How well do first-principles methods describe scheelite-type CaMoO4 (I41/a)?

Static dielectric constant: calculated: r2SCAN+rVV10 10.8; r2SCANh 10.6; PBE 12.1; r2SCAN0 10.3; HSEsol 10.9; HSE06 11.1; PBE0 11.1; PBE+U 12.4; B3LYP 11.3; r2SCAN+D4 10.8; PBE+D3 11.7; LDA 12.1; PBEsol 11.9; r2SCAN 10.9 | lab: 10.79 (scheelite, tetragonal, ceramic, microwave dielectric measurement)
Lattice constant a: calculated: vdW-DF-cx 5.213 Å; vdW-DF3-opt2 5.219 Å; rev-vdW-DF2 5.23 Å; r2SCAN+D4 5.208 Å; optB88-vdW 5.238 Å; PBEsol 5.21 Å; HSE06 5.24 Å; r2SCAN 5.227 Å; optB86b-vdW 5.225 Å; r2SCAN+rVV10 5.202 Å; r2SCANh 5.215 Å; PBE 5.284 Å; PBE0 5.237 Å; LDA 5.134 Å | lab: 5.226 Å (scheelite, 298 K, X-ray diffraction); 5.23 Å; 5.223 Å (scheelite type)
Lattice constant c: calculated: LDA 11.07 Å; PBE0 11.45 Å; vdW-DF2 11.68 Å; r2SCAN0 11.33 Å; BLYP 11.72 Å; LAK 11.46 Å; optB88-vdW 11.42 Å; PBE 11.57 Å; revTPSS 11.39 Å; HSEsol 11.26 Å; rev-vdW-DF2 11.39 Å; PBEsol 11.31 Å; r2SCAN 11.38 Å; vdW-DF-cx 11.34 Å | lab: 11.46 Å (H0_4); 11.44 Å; 11.43 Å (scheelite, 298 K, X-ray diffraction)
Formation energy: calculated: revTPSS -2.505 eV/atom; vdW-DF2 -2.97 eV/atom; rVV10 -2.763 eV/atom; LDA -2.884 eV/atom; RPA, on the r2SCAN structure -2.63 eV/atom; PBEsol -2.599 eV/atom; PBE -2.552 eV/atom; SCAN -2.775 eV/atom; vdW-DF3-opt2 -2.741 eV/atom; r2SCAN -2.755 eV/atom; HSE06+D3 -2.562 eV/atom; PBE0 -2.564 eV/atom; revPBE -2.416 eV/atom; HSE06 -2.548 eV/atom | lab: -1541.4 kJ/mol, or -2.6626 eV/atom (formation enthalpy, single crystal, 298 K)
Debye temperature: calculated: PET-OMat-S (machine-learned potential) 389.9 K; r2SCAN 439.4 K; vdW-DF-cx 427 K; PET-MAD-S 1.6 (machine-learned potential) 429.3 K; PET-OMAD-S (machine-learned potential) 405.7 K; vdW-DF3-opt1 428.1 K; rVV10 431.8 K; PBEsol 413.4 K | lab: 432.8 K (298 K, from elastic constants, Hill average from single-crystal elastic constants, ultrasonic pulse)
Bulk modulus: calculated: BLYP 68.8 GPa; RPA, on the r2SCAN structure 79.4 GPa; PBEsol 82.13 GPa; HSE06 77.7 GPa; r2SCAN+U 85 GPa; vdW-DF3-opt1 86.67 GPa; r2SCAN0 87.3 GPa; vdW-DF3-opt2 83.3 GPa; PBE0 78.5 GPa; r2SCAN 85 GPa; LDA 94.9 GPa; PBE 72.6 GPa; revTPSS 77.7 GPa; AFQMC on the volume (with the RPA's size correction) 79.1 GPa | lab: 81.5 GPa (powellite (scheelite type), K' fixed at 4, high-pressure X-ray diffraction); 83 GPa; 81 GPa (powellite, single crystal, 298 K, adiabatic); 80 GPa
Heat capacity at 300 K: calculated: PBEsol 115.1 J/(K mol CaMoO4); PET-OMAD-S (machine-learned potential) 116.3 J/(K mol CaMoO4); r2SCAN 113.8 J/(K mol CaMoO4) | lab: 117.2 J/(mol K) (heat capacity, 298 K); 114.3 J/(mol K) (heat capacity, 298.15 K, low-temperature calorimetry); 115 J/(mol K) (heat capacity, 298.15 K, low-temperature calorimetry); 117.04 J/(mol K) (heat capacity, 298 K)
C11: calculated: LAK 157 GPa; vdW-DF-cx 146 GPa; r2SCAN+D3 158 GPa; rVV10 147 GPa; optB88-vdW 147 GPa; PET-OMat-S (machine-learned potential) 125.7 GPa; r2SCAN+D4 157 GPa; B3LYP 135 GPa; PBEsol 144.5 GPa; revPBE 114 GPa; rev-vdW-DF2 145 GPa; PBE 129 GPa; PBE0 142 GPa; RPBE 110 GPa | lab: 144 GPa (single crystal, 293 K); 144.7 GPa (single crystal); 145 GPa (tetragonal 4/m, single crystal)
Highest zone-center phonon (calculated without LO-TO splitting): calculated: PBE0 928 cm⁻¹; LDA 890 cm⁻¹; PBE+U 863 cm⁻¹; PBEsol 878.8 cm⁻¹; PBE 858.2 cm⁻¹; r2SCAN+D4 898 cm⁻¹; vdW-DF2 827 cm⁻¹; rVV10 844 cm⁻¹; BEEF-vdW 854 cm⁻¹; r2SCAN 895 cm⁻¹; PET-MAD, harmonic, on a structure that the potential relaxed and DFT didn't 862 cm⁻¹; HSE06 926.8 cm⁻¹; MS2 888 cm⁻¹; optB88-vdW 862 cm⁻¹ | lab: 879 cm⁻¹ (spontaneous Raman); 877 cm⁻¹ (Raman spectroscopy); 880 cm⁻¹ (scheelite, powder, Raman)
Lattice thermal conductivity at 300 K: calculated: PBEsol 2.75 W/(m K); PET-MAD-S 1.6 (machine-learned potential) 3.345 W/(m K); r2SCAN 3.417 W/(m K); Boltzmann equation in the hybrid HSE06 2.89 W/(m K); Boltzmann equation in r2SCAN 3.49 W/(m K); Boltzmann equation in PET-MAD, on a structure that the potential relaxed and DFT didn't, by the Boltzmann equation in a learned potential 3.46 W/(m K); Boltzmann equation in the hybrid HSE06, by the Boltzmann equation in HSE06 2.9 W/(m K) | lab: 3.97 W/(m K) (thermal conductivity, 298 K); 0.04 W/(cm K), or 4 W/(m K) (thermal conductivity, scheelite, single crystal)